Simulation summary

Task: estimate the hybrid DFT (HSE06) result for BaSi7P10 [P1].
Answer: electronic permittivity 9.38, refractive index 3.06, birefringence 0.064, reflectance below the gap 0.258 and electronic polarisability 65.4 Å³ per formula unit

Task: estimate the hybrid DFT (HSE06) result for Ba3TiO5 [I4/mcm].
Answer: electronic permittivity 3.68, refractive index 1.92, birefringence 0.019, reflectance below the gap 0.099 and electronic polarisability 17.9 Å³ per formula unit

Task: estimate the HSE06+D3 result for B1 rubidium iodide.
Answer: electronic permittivity 2.74
In experiments on it, the electronic permittivity is 2.6.

Task: estimate the hybrid DFT (HSE06) result for WInYO6 [P4_2nm].
Answer: electronic permittivity 4.37, refractive index 2.09, birefringence 0.082, reflectance below the gap 0.124 and electronic polarisability 14.7 Å³ per formula unit

Task: estimate the DFT (r2SCAN) result for Ga10PdSr3O20 [C2/m].
Answer: electronic permittivity 3.64, ionic permittivity 10.7, refractive index 1.91, birefringence 0.098, reflectance below the gap 0.098 and electronic polarisability 49.2 Å³ per formula unit

Q: What does hybrid DFT (HSE06) give for FeBa2SbO6 [Fm-3m]?
A: The electronic permittivity is 4.65, the refractive index is 2.16, the birefringence is 0.000, the reflectance below the gap is 0.134 and the electronic polarisability is 17.5 Å³ per formula unit.

Task: estimate the hybrid DFT (HSE06) result for Ta2Zr2Pb4O13 [P1].
Answer: electronic permittivity 5.10, refractive index 2.26, birefringence 0.034, reflectance below the gap 0.149 and electronic polarisability 42.9 Å³ per formula unit

Q: What does DFT (r2SCAN) give for CdSb [Pbca] (on the r2SCAN+D4 structure)?
A: The electronic permittivity is 20.4.

Task: estimate the hybrid DFT (HSE06) result for Au2SrGeSe4 [I222].
Answer: electronic permittivity 6.98, refractive index 2.64, birefringence 0.392, reflectance below the gap 0.203 and electronic polarisability 33.6 Å³ per formula unit

Q: What does r2SCAN and r2SCAN+rVV10 give for Sr2CaMgSe4 [P2/m]?
A: The electronic permittivity is 5.15, the ionic permittivity is 8.09, the refractive index is 2.27, the birefringence is 0.009, the reflectance below the gap is 0.151 and the electronic polarisability is 29.5 Å³ per formula unit.

Q: What does r2SCAN and r2SCAN+rVV10 give for Mg3AsP [P2_1/m]?
A: The electronic permittivity is 6.35, the ionic permittivity is 4.59, the refractive index is 2.52, the birefringence is 0.100, the reflectance below the gap is 0.187 and the electronic polarisability is 18.7 Å³ per formula unit.

Task: estimate the hybrid DFT (HSE06) result for AuAgF5 [P-1].
Answer: electronic permittivity 3.48, refractive index 1.86, birefringence 0.595, reflectance below the gap 0.091 and electronic polarisability 11.6 Å³ per formula unit

Task: estimate the DFT (r2SCAN) result for Sn2GeSi [I-42d].
Answer: electronic permittivity 17.8, ionic permittivity 0.36, refractive index 4.22, birefringence 0.001, reflectance below the gap 0.380 and electronic polarisability 22.7 Å³ per formula unit

Q: What does DFT (r2SCAN) give for InGeSiP [Pmc21]?
A: The electronic permittivity is 11.84.

Q: What does hybrid DFT (HSE06) give for BaCu2As2O8 [P2_1/c]?
A: The electronic permittivity is 3.22, the refractive index is 1.80, the birefringence is 0.028, the reflectance below the gap is 0.081 and the electronic polarisability is 18.5 Å³ per formula unit.

Task: estimate the hybrid DFT (HSE06) result for Eu6Mg7H26 [C2/m].
Answer: electronic permittivity 4.69, refractive index 2.17, birefringence 0.028, reflectance below the gap 0.136 and electronic polarisability 58.2 Å³ per formula unit

Task: estimate the hybrid DFT (HSE06) result for MnCa3N3 [P6_3/m].
Answer: electronic permittivity 5.98, refractive index 2.45, birefringence 0.272, reflectance below the gap 0.176 and electronic polarisability 16.6 Å³ per formula unit

Task: estimate the hybrid DFT (HSE06) result for W2AgErO8 [C2/m].
Answer: electronic permittivity 4.15, lowest optical vibration at Γ 28 cm⁻¹ and highest vibration at Γ, with the longitudinal shift 985 cm⁻¹

Q: What does hybrid DFT (HSE06) give for G-type cerium disilicate?
A: The electronic permittivity is 3.13, the refractive index is 1.77, the birefringence is 0.010, the reflectance below the gap is 0.077 and the electronic polarisability is 15.4 Å³ per formula unit.
In the lab, Ce2Si2O7 (phase not stated) shows a refractive index of 1.77 (at 589 nm).

Q: What does DFT (r2SCAN) give for Y13La3O24 [C2]?
A: The electronic permittivity is 3.82, the ionic permittivity is 9.95, the refractive index is 1.95, the birefringence is 0.005, the reflectance below the gap is 0.104 and the electronic polarisability is 71.9 Å³ per formula unit.

Q: What does r2SCAN and r2SCAN+rVV10 give for lead formate (C2H2O4Pb) [P2_12_12_1]?
A: The electronic permittivity is 3.37, the ionic permittivity is 11.5, the refractive index is 1.84, the birefringence is 0.064, the reflectance below the gap is 0.087 and the electronic polarisability is 10.8 Å³ per formula unit.

Task: estimate the hybrid DFT (HSE06) result for Sr2CaO3 [Fddd].
Answer: electronic permittivity 3.37, refractive index 1.83, birefringence 0.001, reflectance below the gap 0.087 and electronic polarisability 10.1 Å³ per formula unit

Q: What does hybrid DFT (HSE06) give for Na2GeTeO6 [P-31c]?
A: The electronic permittivity is 2.99, the refractive index is 1.73, the birefringence is 0.197, the reflectance below the gap is 0.071 and the electronic polarisability is 11.4 Å³ per formula unit.

Q: What does hybrid DFT (HSE06) give for CuNaSe [P4/nmm]?
A: The electronic permittivity is 6.15, the refractive index is 2.48, the birefringence is 0.177, the reflectance below the gap is 0.181 and the electronic polarisability is 8.46 Å³ per formula unit.